Na5Fe2Au3O10 (No. 12) by r2SCAN+U → theoretical Eg^dir 1.29 eV
AgCuAs2S2 (No. 31), (010) plane strained biaxially by -2% by PBE → atomic volume 21.5 Å³/atom
scheelite-type NaTcO4 (I41/a) by r2SCAN → formation energy from the elements -1.78 eV/atom
VSn4S5Se5 (No. 8), Cl-on-S substitution (site 5 of 5), x_Cl = 20% by r2SCAN → net spin magnetization integrated over the cell 1.997 μ_B, highest spin moment of any atom 1.769 μ_B
Pb4SbF11 (No. 79) by r2SCAN with spin-orbit coupling → r2SCAN spin splitting at the valence band maximum 1 meV, conduction-band-edge spin splitting calculated with r²SCAN 51 meV, r2SCAN Rashba coefficient αR at the CBM 0.34 eV Å, proportion of conduction band edge spin polarization along one axis, r2SCAN meta-GGA 79 %, overall weight of one spin axis in the CB-edge spin texture with the r2SCAN meta-GGA 45 %
YH3 (No. 194) by r2SCAN → formation energy from the elements -0.70 eV/atom [expt.: YH3 (hexagonal, P-3c1): formation enthalpy = -265.7 kJ/mol, or -0.6884 eV/atom (298 K)]
Au (No. 225), under 3 GPa pressure by PBEsol → atomic volume 16.7 Å³/atom [expt.: Au (Fm-3m) at ambient pressure: volume = 16.88 Å³/atom (293 K, diffraction)]
LuCuSi (No. 194) by r2SCAN → ρ 8.50 g cm⁻³, energy of cohesion 4.98 eV/atom, DOS at EF 0.34 per eV per atom
HfTiN2 (No. 129), superlattice with 2/2 periodicity by PBEsol → atomic volume 10.5 Å³/atom
YAuSn, (10-10) thin film, roughly 8 Å in thickness, outermost Sn sites occupied by Ge by PBEsol → vacuum work function 4.49 eV
PdMgF6 (No. 148) by PBEsol → ρ 4.206 g cm⁻³, average nearest-neighbor distance 1.923 Å, cell length a 4.978 Å, lattice parameter c 13.50 Å, average nearest-neighbor distance at the 6-coordinate Mg site 1.992 Å [expt.: density = 4.21 g/cm³ (LiSbF6 type, X-ray), a = 4.98 Å (powder)]
rock salt TiN (No. 225) by PBE → atomic volume 9.6 Å³/atom [expt.: volume = 9.49 Å³/atom (diffraction)]